Computed values

At the DFT-r2SCAN level, Hf2Co2Ni (space group Immm, No. 71) shows a states at the Fermi level of 0.75 per eV per atom.
According to r2SCAN+rVV10, Sb4Te3 (space group P-3m1) (remark: without spin-orbit coupling) has a theoretical band gap of 0.00 eV.
At the rVV10 level, AsPO2F6 (space group P-1, No. 2) (2 GPa) shows a lowest optical phonon at the zone centre (negative if imaginary) of 50.68 cm⁻¹.
According to DFT-HSE06, Mg6AlO8 (space group Fm-3m) has a density of states within about 0.4 eV of the Fermi level of 0.442 states/eV per atom.
At the r2SCAN with HSE06 band edges level, an Al-site vacancy (V_Al) in Ga3AlP4 (space group I-42m, No. 121) (remark: further charges may be stable) shows a transition level above valence band (+3/+1) of 0.53 eV, a transition level below conduction band (+3/+1) of 1.76 eV, a transition level above valence band (+1/-2) of 1.05 eV, a transition level below conduction band (+1/-2) of 1.24 eV, a transition level above valence band (-2/-3) of 1.54 eV and a transition level below conduction band (-2/-3) of 0.74 eV.
According to DFT-r2SCAN, ZrRu2IrB (space group P4/mmm, No. 123) has a field gradient Vzz (Zr) of 0.52 ×10²¹ V/m², a field gradient's asymmetry (Zr) of 0.00, a quadrupole coupling size (Zr) of 2.23 MHz and a highest NQR line (Zr) of 0.668 MHz.
According to r2SCAN+rVV10, the 1L-WSe2/Tl(0001) interface has a unrelaxed work of separation of 0.428 J/m², a spacing of 3.27 Å, a work function of the contact of 3.56 eV and a change of vacuum level on adding the sheet of 0.339 eV.
At the DFT-r2SCAN level, Pd9Cu2Sn (space group P4/mmm) shows a reflectance (450 nm) of 59 %, a reflectance (550 nm) of 64 %, a reflectance (633 nm) of 68 % and a reflectance (650 nm) of 69 %.
At the DFT-r2SCAN level, PdAs (space group P63/mmc) shows a width of hyperbolic range of 0.00 eV and a mean interband ε2 from 800 to 2500 nm of 41.
At the DFT-r2SCAN level, Ir5CuAl4 (space group P4/mmm, No. 123) ((001) in-plane biaxial strain of -0.5%) shows a lattice constant a of 2.972 Å, a lattice constant c of 15.00 Å, a density of 14.20 g/cm³, a mean distance to the nearest neighbour of 2.552 Å, a shortest distance from Cu to its first shell of neighbours of 2.601 Å and a longest distance from Cu to its first shell of neighbours of 2.972 Å.
At the DFT-r2SCAN level, Au4GaBi2Sb (space group P2/m, No. 10) shows an electrons per atom (filled shells, Au 5d) of 9.6, a band centre from the Fermi level (filled shells, Au 5d) of -4.76 eV, an electrons per atom (filled shells, Ga 4s) of 1.6, a band centre from the Fermi level (filled shells, Ga 4s) of -6.06 eV, an electrons per atom (filled shells, Ga 4p) of 2.1 and a band centre from the Fermi level (filled shells, Ga 4p) of -3.61 eV.
According to Tersoff (force field), SiC (space group Pnnm, No. 58) (3 GPa) has a volume of 10.3 Å³ per atom. Experimentally, SiC (51-layer polytype, R3m) at ambient pressure has a volume of 10.34 Å³/atom (diffraction).
At the DFT-HSE06 level, Sr incorporated on the Al site (Sr_Al) in amorphous Al0.4O0.6 (remark: this method missed its lab check; a learned potential made the glass) shows a standard deviation over sites of the vertical level above valence band (charge 0 to -1) of 0.28 eV.
According to DFT-r2SCAN, NbFeIrPt (space group I-4m2, No. 119) has an electrons per atom (filled shells, Nb 4d) of 4.2, a band centre from the Fermi level (filled shells, Nb 4d) of -3.20 eV, an electrons per atom (filled shells, Fe 3d) of 6.6, a band centre from the Fermi level (filled shells, Fe 3d) of -2.97 eV, an electrons per atom (filled shells, Ir 5d) of 8.0 and a band centre from the Fermi level (filled shells, Ir 5d) of -3.23 eV.
At the DFT-PBEsol level, Fe8Rh3Mn2Ni3 (space group Amm2, No. 38) (remark: doubtful) shows a density of 9.486 g/cm³, a mean distance to the nearest neighbour of 2.486 Å, a lattice constant a of 2.541 Å, a lattice constant b of 5.034 Å, a lattice constant c of 28.50 Å and a mean distance from the Mn site to its 12 nearest neighbours of 2.514 Å.
According to r2SCAN+SOC, TiAu3 (space group I4/mmm) has a volume of 16.8 Å³ per atom.
At the DFT-r2SCAN level, AuSn2P (space group R3m, No. 160) shows a resistivity times mean free path along worst axis of 14.1 ×10⁻¹⁶ Ω m².
According to r2SCAN+rVV10, SnS2 (space group R-3m) has an elastic constant (C11) of 135 GPa, an elastic constant (C12) of 33.5 GPa, an elastic constant (C13) of 10.7 GPa, an elastic constant (C33) of 28.4 GPa, an elastic constant (C44) of 8.5 GPa and an elastic constant (C14) of -3.6 GPa.
According to DFT-HSE06, NiMnO2 (space group Pnnm, No. 58) has a mean altermagnetic splitting in HSE06 of 0.071 eV.
At the DFT-r2SCAN level, Sc6As2P3Te (space group C2/m, No. 12) shows a shear modulus of 64.0 GPa, a Young's modulus of 156 GPa, a Poisson ratio of 0.22, a density of 4.35 g/cm³, a hydrostatic bulk modulus of 92.9 GPa and a universal anisotropy index of 0.32.
At the r2SCAN+rVV10 level, CaCuMnTe3 (space group P21/m, No. 11) shows a shear modulus of 16.6 GPa, a Young's modulus of 43.8 GPa, a Poisson ratio of 0.32, a density of 5.89 g/cm³, a hydrostatic bulk modulus of 38.3 GPa and a universal anisotropy index of 1.5.
According to DFT-r2SCAN, amorphous In2O3 (remark: a learned potential made the glass) has a static dielectric constant of 15.31 and an electronic dielectric constant of 4.63.
According to r2SCAN+U, NaLiPuCl6 (space group P-31c) has a theoretical least direct gap of 1.59 eV and a theoretical band gap with spin-orbit coupling of 1.52 eV.
At the HSE06 + SOC level, positive charge carriers (holes) in Sr4LaO(BO3)3 (space group Cm, No. 8) shows a Seebeck coefficient at 900 K (doping 1e+18 per cm³) of 802 μV/K, a Seebeck coefficient at 900 K (doping 1e+19 per cm³) of 603 μV/K, a Seebeck coefficient at 900 K (doping 1e+20 per cm³) of 405 μV/K and a Seebeck coefficient at 900 K (doping 1e+21 per cm³) of 207 μV/K.
According to DFT-r2SCAN, a neutral Nb vacancy in A15 Nb3Ge (space group Pm-3n) (Nb-rich) has a unrelaxed formation energy of 2.06 eV.
According to GW (G₀W₀@PBE), chalcopyrite CuGaTe2 has a theoretical band gap of 0.97 eV. In the lab, CuGaTe2 (I-42d) shows a band gap of 1.24 eV (chalcopyrite).
At the r2SCAN+rVV10 level, Pb4As2S6ICl (space group Pmn21) shows a distance to the next valence band of 0.13 eV.
At the DFT-r2SCAN level, YCo3Si (space group I4mm, No. 107) shows a volume of 14.7 Å³ per atom.
At the DFT-r2SCAN level, Ti5NbC3N3 (space group P3m1, No. 156) shows a density of states within about 0.4 eV of the Fermi level of 0.328 states/eV per atom.
At the DFT-r2SCAN level, TbOs2Si2 (space group I4/mmm) (remark: metallic, and in good metals electrons carry most of the heat) shows a bulk over shear modulus of 1.91, a longitudinal sound speed of 5.04 km/s, a transverse sound speed of 2.80 km/s, a mean sound speed of 3.12 km/s, a Debye temperature of 363 K and a minimum lattice thermal conductivity of 0.91 W/(m K).
According to DFT-r2SCAN, Sr4Al7Si16 (space group P-43n) has a shear modulus of 39 GPa and a Young's modulus of 100 GPa.
According to DFT-r2SCAN, NbNi15Ge4 (space group P4/mmm, No. 123) has an electrons per atom (filled shells, Ge 4p) of 3.1 and a band centre from the Fermi level (filled shells, Ge 4p) of -5.08 eV.